DFT results

Crystal & Space group & Case & experiment & Theory & Remark & Result \\
\hline
BN & F$\bar{4}$3m, no. 216 & carbon on the boron site & - & HSE06 & - & transition level above valence band (+1/-1) 5.15 eV; transition level below conduction band (+1/-1) 0.65 eV \\
AlNi$_{7}$As$_{2}$ & I4/mmm, no. 139 & - & - & r2SCAN & - & formation energy -0.3 eV/atom \\
TaTiC$_{2}$ & P4/mmm, no. 123 & at 300 K & - & r2SCAN & - & median free path (heat carriers) 120 nm; median speed (heat carriers) 3.5 km/s; median lifetime (heat carriers) 35 ps \\
SiS2-type BeCl$_{2}$ & - & - & - & r2SCAN+rVV10 & - & distance to the next valence band 0.35 eV \\
Sr6P3O2 & I4/mmm & - & - & r2SCAN+rVV10 & - & states at the Fermi level per eV per atom of its element (Sr 4d) 0.14; states at the Fermi level per eV per atom of its element (P 3p) 1.46; states at the Fermi level per eV per atom of its element (O 2p) 0.092 \\
ordered Ba$_{0.5}$Sr$_{0.5}$AgSF & P4mm, no. 99 & - & - & r2SCAN with spin–orbit coupling & - & undoped conductivity over relaxation time (900 K) 0.00014 ×10¹⁸ per Ω m s \\
Y$_{2}$C$_{3}$N$_{6}$ & C2/m, no. 12 & nitrogen self-interstitial, in equilibrium with the phases into which the crystal would decompose & - & r2SCAN with HSE06 band edges & further charges may be stable & formation energy with Fermi level at valence band top (charge +2) 2.62 eV; formation energy with Fermi level at valence band top (charge +1) 2.89 eV; formation energy with Fermi level at valence band top (charge 0) 4.09 eV; formation energy with Fermi level at valence band top (charge -1) 6.10 eV; formation energy with Fermi level at valence band top (charge -2) 9.25 eV \\
AlNi$_{2}$Sc$_{4}$Ge$_{4}$ & C2/m, no. 12 & - & - & r2SCAN & - & electrons per atom (filled shells, Ge 4s) 1.4; band centre from the Fermi level (filled shells, Ge 4s) -9.20 eV; electrons per atom (filled shells, Ge 4p) 3.3; band centre from the Fermi level (filled shells, Ge 4p) -3.25 eV \\
SrAgGa2Si & Imm2 & - & - & r2SCAN & - & electrons per atom (filled shells, Ag 4d) 9.8; band centre from the Fermi level (filled shells, Ag 4d) -5.47 eV; electrons per atom (filled shells, Ga 4s) 1.2; band centre from the Fermi level (filled shells, Ga 4s) -6.90 eV; electrons per atom (filled shells, Ga 4p) 2.4; band centre from the Fermi level (filled shells, Ga 4p) -3.39 eV \\
hexagonal MgB$_{2}$(0001)/TiO$_{2}$(112) (I4$_{1}$/amd) stack & - & - & - & r2SCAN+rVV10 with HSE06 band edges & this method failed a lab check: a barrier's change between two metals on one substrate & electron barrier 0.220 eV; hole barrier 3.37 eV \\
VPuNaCl$_{6}$ & P$\bar{3}$1c, no. 163 & - & - & r2SCAN+U+rVV10 & - & distance to the next valence band of its spin 0.09 eV; distance to the valence top of the other spin 0.08 eV \\
SnAu$_{2}$Ba & R$\bar{3}$m, no. 166 & - & - & r2SCAN & - & plasma frequency 5.15 eV; rms Fermi velocity 9.05 ×10⁵ m/s; resistivity times mean free path 17.6 ×10⁻¹⁶ Ω m²; lowest plasma frequency 1.68 eV; highest plasma frequency 6.19 eV; resistivity times mean free path along best axis 12.3 ×10⁻¹⁶ Ω m² \\
Rh$_{4}$Ce$_{4}$Si$_{3}$ & C2/c, no. 15 & - & - & r2SCAN & metallic, and in good metals electrons carry most of the heat & bulk over shear modulus 2.50; longitudinal sound speed 4.08 km/s; transverse sound speed 2.09 km/s; mean sound speed 2.34 km/s; Debye temperature 257 K; minimum lattice thermal conductivity 0.63 W/(m K) \\
FeZr6Cl14 & Cmce & - & - & r2SCAN+rVV10 & - & elastic constant (C11) 47.1 GPa; elastic constant (C12) 9.8 GPa; elastic constant (C13) 17.0 GPa; elastic constant (C22) 40.5 GPa; elastic constant (C23) 21.2 GPa; elastic constant (C33) 40.6 GPa \\
CuAgSr$_{2}$O$_{4}$ & P4/mmm, no. 123 & - & - & r2SCAN & - & mean phonon frequency 245 cm-1; Debye temperature of the mean phonon frequency 471 K; widest phonon gap 0 cm-1; zero point energy 45.6 meV/atom; isochoric specific heat at 298 K 0.424 J/(g K) \\
FeTa$_{8}$ & I4/mmm, no. 139 & - & - & r2SCAN & - & Neel temperature 127 K; mean field temperature 412 K; Curie Weiss temperature 402 K; magnon bandwidth 204 meV \\
AlLi$_{5}$O$_{4}$ & Pmmn, no. 59 & - & volume = 9.36 Å³/atom (diffraction) & r2SCAN & - & volume 9 Å³/atom \\
Bi$_{2}$Ca$_{4}$O & P2$_{1}$/m, no. 11 & - & - & r2SCAN+rVV10 & - & field gradient Vzz (O) -0.81 ×10²¹ V/m²; field gradient's asymmetry (O) 0.44; quadrupole coupling size (O) 0.504 MHz; highest NQR line (O) 0.146 MHz \\
ZrLi$_{2}$RbKTe$_{4}$ & P2, no. 3 & - & - & SG4 & - & formation energy -0.9 eV/atom \\
triclinic Nb$_{2}$Se$_{9}$(001) with a cubic CsPbBr$_{3}$(100) overlayer & - & - & - & r2SCAN+rVV10 & - & work of separation 0.221 J/m²; shortest distance across 3.45 Å; interface dipole 0.0844 eV \\
InSbS & Cm, no. 8 & electrons in the conduction band & - & HSE06 with spin–orbit coupling & - & Seebeck coefficient at 900 K (doping 1e+18 per cm³) -548 μV/K; Seebeck coefficient at 900 K (doping 1e+19 per cm³) -355 μV/K; Seebeck coefficient at 900 K (doping 1e+20 per cm³) -192 μV/K; Seebeck coefficient at 900 K (doping 1e+21 per cm³) -92 μV/K \\
amorphous Si39Ge25S36 & - & - & - & r2SCAN+rVV10 & a learned potential made the glass & density 2.98 g/cm³ \\
PbCO$_{2}$Cl & C2/m, no. 12 & +1% biaxial strain in the (010) plane & - & vdW-DF-C09 & - & computed band gap 2.6 eV \\
Ca2HoTaO6 & P21/c & - & - & r2SCAN & - & bulk over shear modulus 1.81; longitudinal sound speed 6.38 km/s; transverse sound speed 3.60 km/s; mean sound speed 4.01 km/s; Debye temperature 507 K; minimum lattice thermal conductivity 1.4 W/(m K) \\